We ran r2SCAN meta-GGA on CuIrO6Sr3 (C2/c, No. 15) and found that its elastic constant C46 is -0.2 GPa.
When CoPtSe4 (C2/m) is calculated with HSEsol, the average DOS within approximately ±0.4 eV of the Fermi level is 0.242 states/eV per atom.
We ran r²SCAN with HSE06 band edges on oxygen incorporated on the nitrogen sublattice in ordered Ga0.75Al0.25N (Pm, No. 6) (Wyckoff site 1b, x = 0.87, y = 0.5, z = 0.16) and found that its charge-state transition level (0/+) referenced to the VBM is 3.68 eV and its donor ionization energy (0/+) is 0.04 eV.
We ran r2SCAN meta-GGA on Au6Si2Y (P4/mmm, No. 123) and found that its imaginary part of the interband dielectric function at 0.5 eV is 102, its imaginary part of the interband dielectric function at 0.75 eV is 44, its imaginary part of the interband dielectric function at 1 eV is 29, its imaginary part of the interband dielectric function at 1.25 eV is 26, its imaginary part of the interband dielectric function at 1.5 eV is 21 and its imaginary part of the interband dielectric function at 2 eV is 13.
When SrAg2ZnF6 (P21/c) is calculated with r2SCAN meta-GGA, the principal EFG component V_zz at the Zn site is 1.60 ×10²¹ V/m², the electric field gradient asymmetry η at the zinc nucleus is 0.89, the absolute value of the nuclear quadrupole coupling constant of zinc is 4.72 MHz and the highest Zn NQR frequency is 1.27 MHz.
When IrTi6Zn5 (Cmmm, No. 65) is calculated with r2SCAN meta-GGA, the B_0 is 141 GPa.
When Ag4Y5Zn (P4/mmm, No. 123) is calculated with r2SCAN meta-GGA, the imaginary part of the interband dielectric function at 3 eV is 6.5 and the imaginary part of the interband dielectric function at 5 eV is 4.9.
We ran r2SCAN meta-GGA on AuCaSrZn (Amm2, No. 38) and found that its B_0 is 36 GPa.
When strontia (SrO) (P6_3/mmc, No. 194) is calculated with GGA-PBEsol, the lowest optical-branch frequency at the BZ center (negative for an imaginary mode) is 116.1 cm⁻¹, the direction-averaged lattice contribution to the thermal conductivity at 300 K is 7.962 W m-1 K-1, the phonon thermal conductivity perpendicular to the c-axis at 300 K is 7.599 W m-1 K-1, the c-axis lattice thermal conductivity at 300 K is 8.689 W m-1 K-1 and the lattice thermal conductivity (κ_xx + κ_yy + κ_zz)/3 at 300 K with one isotope per element is 7.985 W m-1 K-1. In the lab, SrO (Fm-3m) shows a thermal conductivity of 12 W/(m K) (300 K). In the lab, SrO (rocksalt, Fm-3m) shows a thermal conductivity of 0.12 W/(cm K) (298 K).
We ran OFR2 on trigonal barium disilicide and found that its atomic volume is 24.9 Å³ per atom. In experiments on it, the volume is 25.20 Å³/atom (diffraction).
When AsMgSb (I2_12_12_1, No. 24) is calculated with r2SCAN meta-GGA, the formation energy is -0.34 eV per atom.
When As2Ca2Mn (Cmc2_1, No. 36) is calculated with r2SCAN meta-GGA, the rms displacement of As along the a axis at 298 K is 0.085 Å, the As rms displacement from equilibrium along b, ⟨u_b²⟩^(1/2), at 298 K is 0.096 Å and the √⟨u_c²⟩ of As at 298 K is 0.104 Å.
We ran r2SCAN meta-GGA on CaAuZn2Ga (Imm2) and found that its shear modulus of elasticity is 20.8 GPa, its tensile modulus is 57.0 GPa, its Poisson's ratio (μ) is 0.37, its mass density is 7.49 g cm⁻³, its modulus of hydrostatic compression is 71.3 GPa and its universal anisotropy factor A_U is 0.48.
When Cu2Fe3NbO24P6 (P1, No. 1) is calculated with r²SCAN+U, the elastic constant C45 is 7.9 GPa, the elastic constant C46 is -1.5 GPa and the elastic constant C56 is 4.7 GPa.
When Cu2Pt5Rh (Pbam, No. 55) is calculated with r2SCAN meta-GGA, the principal EFG component V_zz at the Cu site is -0.13 ×10²¹ V/m², the electric field gradient asymmetry η at the copper nucleus is 0.27, the absolute value of the nuclear quadrupole coupling constant of copper is 0.710 MHz and the highest Cu NQR frequency is 0.359 MHz.
When a FeTa(110) slab (Pm-3m, No. 221) (8.6-Å-thick slab) is calculated with HISS, the average DOS within approximately ±0.2 eV of the Fermi level is 0.480 states/eV per atom, the spin polarization around the Fermi energy is 18.23 % and the maximum atom-resolved spin moment is 2.411 μ_B.